Computed values

* BaPdZn (P6_3/mmc): PBEsol volume 26 Å³ per atom
* SrYAgS3 (Cmcm): r²SCAN+rVV10 volume 23 Å³ per atom
* Ti4Nb2In3 (C2/m): r2SCAN volume 19 Å³ per atom
* K2SrZn3F12 (R-3m): r2SCAN volume 14 Å³ per atom
* ordered In0.5Al0.5Si (P4/mmm): HSE06 (remark: doubtful: it relaxed to a cell whose proportions differ from the given one's by over 8%) volume 19 Å³ per atom
* Sr3PdAg3 (C2/m): r2SCAN volume 29 Å³ per atom
* Ti3Au2N2 (R-3m): r2SCAN volume 13 Å³ per atom
* Sn2ZrSe6 (R-3): optB88-vdW volume 27 Å³ per atom
* Y4Al3Sn (Pmm2): r2SCAN volume 26 Å³ per atom
* silicon(IV) oxide (SiO2) (Pna2_1): PBEsol (remark: doubtful: two programs disagree under PBEsol) volume 15 Å³ per atom [measured: SiO2 (P3221): volume 12.56 Å³/atom (diffraction)]
* UZr2TaC4 (R3m): r2SCAN volume 13 Å³ per atom
* Zr3Ti3Sn2Ge (P-62m): r²SCAN+SOC volume 20 Å³ per atom